Computed values

Crystal  Space group  Case  Functional  Remark  Average volume per atom [Å3/atom]  measured
monoclinic Ta$_{2}$Te$_{2}$Se  No. 6  -  r2SCAN  -  26.5  -
CoCuPtAl2  Pmm2  1 + 1 superlattice  EAM (force field)  doubtful: it relaxed to a cell whose proportions differ from the given one's by over 8%  13.8  -
hexagonal iron borate  No. 194  -  r2SCAN+U  -  11.5  FeBO3 (R-3c): volume = 8.95 Å³/atom (diffraction)
monoclinic CuTa$_{5}$  No. 12  -  r2SCAN  -  17.1  -
monoclinic UZnPbO$_{5}$  No. 15  -  r2SCAN  -  15.7  -
monoclinic Nb$_{13}$LiO$_{33}$  No. 12  -  r2SCAN  -  14.1  -
Ca3Co2O7  Cc  -  r2SCAN+U  -  11.1  -
monoclinic Al$_{2}$Au$_{2}$AgCu$_{2}$  No. 12  -  r2SCAN  -  14.9  -
rhombohedral BiBeO$_{3}$  No. 146  -  r2SCAN  -  12.4  -
CdBi2S4  R-3m  +1.5% uniaxial strain along [1-100]  HSE06+D3  -  24.6  -
CaSiPAs  I212121  -  r2SCAN+D3(BJ)  -  22.3  -
orthorhombic ordered Hg$_{0.25}$Cd$_{0.75}$Te  No. 38  -  vdW-DF2  -  39.8  -
triclinic Hf$_{7}$GdHO$_{15}$  No. 1  -  r2SCAN  -  11.9  -
tetragonal Ni$_{2}$ScSi$_{3}$  No. 139  -  PBEsol  -  13.9  -
tetragonal AuPd$_{3}$Ba$_{2}$Sb$_{4}$  No. 115  -  r2SCAN+rVV10  -  24.6  -
tetragonal AlNi$_{2}$Pd  No. 123  -  PET-OMat-S (machine-learned potential)  -  12.5  -
ilmenite-type calcium stannate  -  -  r2SCAN  -  13.5  volume = 13.29 Å³/atom (diffraction)
orthorhombic Al$_{2}$InPAs$_{2}$  No. 44  at 2 GPa  r2SCAN  -  23.1  -
tetragonal GaRhTi$_{6}$  No. 123  -  r2SCAN  -  16.1  -
C2H6Cl5TaTe  Cmc21  at 3 GPa  HSE06+D3(BJ)  -  14.8  C2H6Cl5TaTe (Cmc21) at ambient pressure: volume = 17.25 Å³/atom (100 K, diffraction)
monoclinic PuLa$_{2}$Rb$_{3}$O$_{6}$  No. 12  -  r2SCAN  -  19.3  -
orthorhombic BiAu$_{6}$Ag$_{5}$  No. 71  -  r2SCAN  -  18.4  -
monoclinic ZnCuSrF$_{7}$  No. 4  -  r2SCAN  -  12.2  -
orthorhombic AlV$_{5}$  No. 65  -  PET-MAD-S 1.6 (machine-learned potential)  -  13.7  -
SrHfTe3  C2  -  r2SCAN+rVV10  -  36.2  -
LiSc4O5  I4/m  -  r2SCAN+rVV10  -  10.4  -
Zr4Pd4In2BiSb  I-4  +1.5% biaxial strain in the (001) plane  r2SCAN  -  22.1  -
orthorhombic HgS$_{2}$  No. 61  no spin  HSE06  -  25.8  -
Ni2Cu  Immm  -  r2SCAN  -  10.8  -
orthorhombic Al$_{5}$TaTi$_{2}$  No. 25  -  MACE-MPA-0 (machine-learned potential)  -  16.0  -
rhombohedral ordered InP$_{0.25}$As$_{0.25}$Sb$_{0.5}$  No. 160  -  PET-OMat-S+D3(BJ) (machine-learned potential)  -  31.0  -
YBi7Ti6O24  P1  -  r2SCAN  -  12.8  -